Q: What does GGA-PBEsol give for CoFeSrSi<sub>2</sub> (space group I-4m2) (+1.5% equibiaxial strain in (001)) (remark: without LO-TO splitting)?
A: The top zone-centre optical mode is 405 cm^-1.

Q: What does DFT-LDA give for CSe<sub>2</sub> (space group P4<sub>2</sub>/mnm) (4.5 GPa) (remark: without LO-TO splitting)?
A: The top zone-centre optical mode is 1298 cm^-1.

Q: What does GGA-PBEsol give for PdRb<sub>2</sub>H<sub>6</sub> (space group Fm-3m) (3 GPa) (remark: without LO-TO splitting)?
A: The top zone-centre optical mode is 1975 cm^-1.

Task: estimate the GGA-PBEsol result for SnAu<sub>2</sub>Mg<sub>4</sub> (space group R-3m) (remark: without LO-TO splitting).
Answer: top zone-centre optical mode 268 cm^-1

Task: estimate the SevenNet-0 (machine-learned potential) result for Gd2Ge2O7 (space group C2/m) (remark: without LO-TO splitting).
Answer: top zone-centre optical mode 892 cm^-1

Task: estimate the r²SCAN result for PbGe2S2Se (space group Cmc21) (remark: without LO-TO splitting).
Answer: top zone-centre optical mode 304 cm^-1

Q: What does r2SCAN+rVV10 give for AlGaBaS<sub>4</sub> (space group P4/nbm) (remark: without LO-TO splitting)?
A: The top zone-centre optical mode is 480 cm^-1.

Task: estimate the r²SCAN result for InIr<sub>2</sub>Y<sub>2</sub> (space group Immm) (-3% equibiaxial strain in (100)) (remark: without LO-TO splitting).
Answer: top zone-centre optical mode 202 cm^-1

Task: estimate the GGA-PBEsol result for NiCoLaP<sub>2</sub> (space group I-4m2) (+2% equibiaxial strain in (001)) (remark: without LO-TO splitting).
Answer: top zone-centre optical mode 346 cm^-1

Q: What does GFN1-xTB (tight binding) give for SnSiGe2 (space group P3m1) (+4.5% uniaxial strain along [1-100], other dimensions held) (remark: without LO-TO splitting)?
A: The top zone-centre optical mode is 328 cm^-1.

Experiment gives unstrained BS (rhombohedral, gamma-GaS type, R-3m) a highest zone-centre phonon of 1047 cm⁻¹ (powder, 300 K, Raman spectroscopy).
Q: What does rVV10 give for BS (space group Fmm2) (keeping the BSe lattice) (remark: without LO-TO splitting)?
A: The top zone-centre optical mode is 948 cm^-1.

Task: estimate the GGA-PBEsol result for Al<sub>3</sub>Rh<sub>5</sub> (space group Cmmm) (remark: without LO-TO splitting).
Answer: top zone-centre optical mode 378 cm^-1

Task: estimate the r2SCAN+U result for WScSr<sub>2</sub>O<sub>6</sub> (space group P-1) (remark: has imaginary modes; without LO-TO splitting).
Answer: top zone-centre optical mode 835 cm^-1

Q: What does HSE give for Ti<sub>2</sub>CSi MAX phase (+0.5% equibiaxial strain in (0001)) (remark: without LO-TO splitting)?
A: The top zone-centre optical mode is 651 cm^-1.

In the lab, unstrained HgSe (F-43m) shows a highest zone-centre phonon of 133 cm⁻¹ (90 K, Raman scattering).
Task: estimate the HSE06+D3(BJ) result for cinnabar-type HgSe (space group P3221) (+3% biaxial strain in the (11-20) plane) (remark: without LO-TO splitting).
Answer: top zone-centre optical mode 228 cm^-1

Q: What does HSE give for Zn<sub>2</sub>NbMg (space group Fm-3m) (remark: without LO-TO splitting)?
A: The top zone-centre optical mode is 265 cm^-1.